rhombohedral KScS2 [R-3m] / r2SCAN, of the electrons alone / optical refractive index: 2.260
rhombohedral Fe4Co [R-3m] / MS2 / density of states N(E) averaged over approximately EF ± 0.4 eV: 0.596 states/eV per atom / spin polarization P close to the Fermi level: -10.35 % / maximum site-projected spin moment: 2.675 μB
monoclinic Cd2Zn6S7Se [Cm], +1.5% biaxial (010) strain at constant perpendicular cell length / Stillinger-Weber (force field) / E_strained − E_unstrained: 5.203 meV atom⁻¹ / average in-plane normal stress (+ tensile, − compressive): 2.511 GPa
orthorhombic CsCo2Te2 [Cmmm] / r²SCAN / atomic volume: 27.9 Å3/atom
rhombohedral Cs2RbCu3P2 [R-3m] / r²SCAN / formation energy: -0.36 eV atom⁻¹
TiSiO4 [Cmmm], -1.5% biaxial strain in the (001) plane / PET-MAD-S 1.6+D3(BJ) (machine-learned potential) / atomic volume: 8.8 Å3/atom
rhombohedral Gd4PdAs4 [R3m] / r²SCAN / volumetric mass density: 7.80 g/cm³ / ΔE vs. competing phases: 64 meV atom⁻¹ / cohesive energy (E_coh): 5.04 eV atom⁻¹ / density of states at the Fermi energy: 0.16 per eV per atom
monoclinic CaGeCl4 [C2] / r2SCAN+rVV10 / self-trapping energy for holes: 0.77 eV / separation between the STH level and the top of the valence band: 2.00 eV
monoclinic CrF2 [C2/m] / r2SCAN+U / volumetric mass density: 3.62 g/cm³; vs measured: CrF2 (P21/c): density = 3.79 g/cm³ (298 K)
ZnTe doped with phosphorus (10^19.87 cm⁻³) and sulfur (10^19.5 cm⁻³) at a growth temperature of 1000 °C and an anion share of 0.3 / HSE (33% exchange) defect energies with mass action / log10 of the free hole concentration p in cm⁻³: 19.83 / decimal logarithm of the compensation charge density in cm⁻³: 18.56 / log10 of the solid solubility limit in atoms/cm³: 19.56 / μ − μ_sat: 0.157 eV
tetragonal CaGaN [P4/nmm] / BLYP / atomic volume: 17.1 Å3/atom; vs measured: volume = 16.05 Å³/atom (diffraction)
LiCaAl2 [R-3m] / isotropic Eliashberg theory in PBEsol / superconducting critical temperature Tc from the isotropic Eliashberg equations: 0.3 K